Helium has no positive electron affinity: its atomic anion is unbound. The element lead has an electron affinity of 34 kJ/mol. Mercury has no positive electron affinity: its atomic anion is unbound. The electron affinity of gadolinium is 20 kJ/mol. What is the electron affinity of ytterbium? It is zero or negative, since the atom doesn't bind an extra electron. For terbium, the electron affinity is 13 kJ/mol. The element scandium has an electron affinity of 17 kJ/mol. In the gas phase, antimony has an electron affinity of 101 kJ/mol as a free atom. Phosphorus's electron affinity is 72 kJ/mol. The element tungsten has an electron affinity of 79 kJ/mol.